First-principles data

compound, symmetry, system, theory, remark, result, experiment
Cr2Ti3Si3, "P6_3/mcm, No. 193", -, r2SCAN, "The state that began with all its spins parallel has lost its moments, and lies 21 meV per spin above this order in r2SCAN, which is far less than parallel spins do in the model. So its spins don't follow the model, and none of these values can be relied on", Curie Weiss temperature -319 K, -
Li4SrCu3F12, Im-3, -, r2SCAN+U, -, volume 10.2 Å³ per atom, -
wurtzite cadmium selenide, -, -, PET-OMAD-S (machine-learned potential), -, mean lattice thermal conductivity at 300 K 7.801 W/(m K); lattice thermal conductivity across the c axis at 300 K 7.232 W/(m K); lattice thermal conductivity along the c axis at 300 K 8.940 W/(m K); mean lattice thermal conductivity at 300 K with a single isotope of each element 8.015 W/(m K), "thermal conductivity 9 W/(m K) (295 K), thermal conductivity 6.2 W/(m K) (hexagonal, point group 6mm, single crystal, in the basal plane, 293 K), thermal conductivity 6.9 W/(m K) (hexagonal, single crystal, along c, undoped)"
Bi3SrO4Cl3, "I4mm, No. 107", -, r2SCAN+rVV10, -, hole mass (in the ab plane) 1.2 m_e, -
Ru3Si, P63/mmc, -, r2SCAN, -, formation energy -0.07 eV per atom, -
Ir2RhNi, "I-4m2, No. 119", -, r2SCAN, -, unscreened plasma energy of free electrons 6.18 eV; least unscreened plasma energy over polarisations 4.41 eV; plasmonic quality −ε1/ε2 at 633 nm 0.59; sunlight absorbed by an opaque piece 23 %; daylight through a 10 nm film 8 %; width of hyperbolic range 0.00 eV, -
Ca3YRhO6, R-3c, -, r2SCAN, -, electronic permittivity 4.55; ionic permittivity 11.8; refractive index 2.13; birefringence 0.189; reflectance below the gap 0.131; electronic polarisability 18.1 Å³ per formula unit, -
V2NpCsO8, "C2/m, No. 12", -, r2SCAN, -, electron density of states mass 3.7 m_e; effective density of conduction states at 300 K 1.8e+20 per cm³; distance to the next conduction band of its spin 0.00 eV; distance to the conduction bottom of the other spin 0.48 eV; hole mass 4.4 m_e; hole density of states mass 4.5 m_e, -
Ir5La2P3, "Ibam, No. 72", 193Ir Mössbauer resonance, r2SCAN, -, mean isomer shift against Ir metal 0.08 mm/s, -
ThCuI, "P-3m1, No. 164", -, r2SCAN+rVV10, -, formation energy -0.73 eV per atom, -
Lu8O8H7F, "R3m, No. 160", under 5 GPa pressure, DD-r2SCANH, -, calculated smallest direct gap 5.199 eV, -
SnNiLu, "Pnma, No. 62", -, r2SCAN, -, interband ε2 (3 eV) 12; interband ε2 (5 eV) 8.8, -
SrSb2, "P2_1/m, No. 11", -, rev-vdW-DF2, -, formation energy -0.72 eV per atom, -
BiSr4SbO, "I4mm, No. 107", -, r2SCAN + SOC, "The undoped crystal's own electrons and holes change the coefficient by 10 μV/K or more up to 10¹⁸ per cm³ at 900 K, and the second set's often at heavier doping and lower temperature too. Those values hang on the gap, and on giving electrons and holes the same relaxation time. r2SCAN usually makes a gap too narrow. HSE06 gives these bands a gap of 1.11 eV", "undoped Seebeck coefficient (a, 600 K) -132 μV/K; undoped Seebeck coefficient (a, 900 K) -111 μV/K; undoped Seebeck coefficient (c, 600 K) -391 μV/K; undoped Seebeck coefficient (c, 900 K) -224 μV/K", -
PdNi4, "I4/m, No. 87", (231) surface plane, r2SCAN+rVV10, -, surface energy 2.49 J/m², -
amorphous Hf66Y34 oxynitride with 30% N, -, -, r2SCAN+rVV10, a learned potential made the glass, density 8.258 g/cm³; Young's modulus 140 GPa; mean coordination of the cations 5.99; mean bond length 2.193 Å; formation energy -3.13 eV/atom, -
Rh2Y2Sb, "Immm, No. 71", -, r2SCAN, -, states at Fermi level with spin-orbit coupling 0.39 per eV per atom, -
FeSn2SbO8, Cmmm, (010) surface, r2SCAN+U, -, surface energy 1.21 J/m², -
PbGeP2O8, "C2/c, No. 15", "substitutional indium impurity at the germanium site, sublattice concentration 1/4", HSE06, -, calculated widest gap near the Fermi level 5.323 eV; calculated gap between filled and empty levels 0.189 eV; net spin moment of the cell 1 μB; largest spin moment on one atom 0.143 μB, -
Hg3Rb2Te2, "C2/m, No. 12", -, r2SCAN+rVV10 shifted to the HSE06 gap, -, refractive index at 589 nm (at 26° from a) 3.01; refractive index at 589 nm (along b) 3.84; refractive index at 589 nm (at 36° from c) 4.17, -
In3Al4P4As3, R3m, at 3 GPa, PET-OMat-S (machine-learned potential), -, lowest optical phonon at the zone centre (negative if imaginary) 31.11 cm⁻¹, -
NaLa(CO3)2, Pmc21, -, "an estimate of Ce³⁺'s light (PBEsol ΔSCF and a learned potential's force constants, scaled to measurement)", -, estimated energy of Ce³⁺'s 5d-4f emission 3.30 eV, -
Zn2BiSbO6, "R3, No. 146", "(11-20) surface plane, O termination above 2 O and BiZn2Sb, from the bulk band edges", r2SCAN, -, surface electron affinity 3.92 eV, -
BiCoSe, P213, -, r2SCAN, -, mean Bader charge (Bi) 0.47 e; mean Bader charge (Co) 0.17 e; mean Bader charge (Se) -0.65 e, -
ScSbSe, "P4/nmm, No. 129", uniaxial [001] strain of +4.5%, HSE06, -, lowest optical phonon at the zone centre (negative if imaginary) 47.75 cm⁻¹, -
InGaZnO4 (IGZO), "P2/m, No. 10", "defect pair of a substitutional nitrogen impurity at the oxygen site and a substitutional magnesium impurity at the zinc site, modeled as an ordered alloy", r2SCAN, Mg_Zn–N_O(+5) has rearranged away from the named sites; Mg_Zn–N_O(+5) may not be converged; Mg_Zn–N_O(+4) has rearranged away from the named sites; Mg_Zn–N_O(+4) may not be converged, transition level above valence band (+5/+4) -0.83 eV, -
BaBiSb, P21/m, -, r2SCAN+rVV10, -, elastic constant (C11) 57.2 GPa; elastic constant (C12) 28.8 GPa; elastic constant (C13) 25.7 GPa; elastic constant (C22) 62.0 GPa; elastic constant (C23) 17.9 GPa; elastic constant (C33) 38.7 GPa, -
Pd4Ca3Sb4, "Immm, No. 71", -, r2SCAN, -, resistivity times mean free path along worst axis 37.0 ×10⁻¹⁶ Ω m², -
NiH4I2O10·6H2O, "P2_1/c, No. 14", -, r2SCAN+rVV10, -, "electrons per atom (filled shells, O 2p) 4.9; band centre from the valence band top (filled shells, O 2p) -4.15 eV", -
Zr2NiPdAu2In2, P-4m2, -, r2SCAN, -, mean interband ε2 from 800 to 2500 nm 24, -
InSb2Te4, -, "two-dimensional (2D) nanosheet, bilayer, 180° twist, Te above subsurface Te", optPBE-vdW, -, calculated band gap 0.00 eV, -
Ba3As4, "Fdd2, No. 43", -, r2SCAN+rVV10 shifted to the HSE06 gap, -, calculated onset above band gap 0.31 eV; onset of direct absorption at 10 per μm 1.86 eV; direct absorption at 589 nm 22 per μm; efficiency of an ideal solar cell 0.5 μm thick by direct absorption 24.5 %, -